Calculations on ReS6Ta3 (space group P6_3/mcm) with DFT (r2SCAN) yield a density of 8.89 g/cm^3, an E$_{compound}$ − E$_{competing}$ phases of 57 meV/atom, a cohesive energy E$_c$ of 5.97 eV/atom and a density of states at the Fermi level of 0.23 per eV per atom.

Calculations on GaAl$_2$AsSb$_2$ (space group #156) (-1.5% equibiaxial strain in (0001)) with SevenNet-0 (machine-learned potential) yield a strain energy E$_s$ of 3.448 meV/atom and an avg. in-plane stress (+ = tension) of -1.349 GPa.

With DFT (PBEsol), we obtain for YLuCo$_6$B$_4$ (space group #191) a polycrystalline transverse sound velocity of 3.910 km s⁻¹ and an elastic-constant Debye temperature T$_D$ of 592.4 K.

With DFT (r2SCAN), we obtain for MgMn4Al8 (space group I4/mmm) a density of 3.88 g/cm^3, a cohesive energy E$_c$ of 3.54 eV/atom and a density of states at the Fermi level of 0.37 per eV per atom.

With r²SCAN+U, we obtain for Li$_3$Mn$_2$In$_3$O$_8$ (space group #160) a density of 5.47 g/cm^3 and an E$_{compound}$ − E$_{competing}$ phases of 27 meV/atom.

With DFT (r2SCAN), we obtain for Mg$_3$SiSe$_4$I$_2$ (space group #62) a mean atomic volume of 26.4 Å³/atom.

With hybrid DFT (HSE06), we obtain for ScHfAsS2 (space group Fddd) a calculated E$_g$ of 0.00 eV.

With hybrid DFT (HSE06), we obtain for Ca$_2$LaBr$_6$ (space group #11) a calculated direct band gap of 0.79 eV.

With DFT (PBE), we obtain for KBeP (space group P63/mmc) a density of 2.08 g/cm^3, an E$_{compound}$ − E$_{competing}$ phases of -76 meV/atom and a cohesive energy E$_c$ of 3.14 eV/atom.

With DFT (PBEsol), we obtain for Fe$_5$Co$_3$PtNi (space group #38) (+2% equibiaxial strain in (001)) a mean atomic volume of 11.4 Å³/atom.

Calculations on Tm$_3$TiBi$_5$ (space group #193) with r²SCAN+rVV10 yield a bulk modulus K of 70 GPa.

Calculations on U$_4$CrSi$_3$ (space group #140) with DFT (r2SCAN) yield a formation energy from the elements of -0.32 eV/atom.

With r²SCAN+rVV10, we obtain for AgMn$_3$Se$_4$ (space group #121) a density of 4.91 g/cm^3, an E$_{compound}$ − E$_{competing}$ phases of 74 meV/atom, a cohesive energy E$_c$ of 3.70 eV/atom and a density of states at the Fermi level of 0.31 per eV per atom.

Experimentally, Cs2WCl6 (Fm-3m) has a volume of 29.87 Å³/atom (293 K, diffraction). With DFT (PBE), we obtain for vacancy-ordered double perovskite Cs$_2$WCl$_6$ a mean atomic volume of 33.3 Å³/atom.

With HSE06+D3, we obtain for Zn3MnO4 (space group P3m1) a calculated E$_g$ of 1.55 eV.

With DFT (r2SCAN), we obtain for La$_3$SbO$_4$(OH) (space group #160) a density of 5.79 g/cm^3, an E$_{compound}$ − E$_{competing}$ phases of 21 meV/atom and a cohesive energy E$_c$ of 6.02 eV/atom.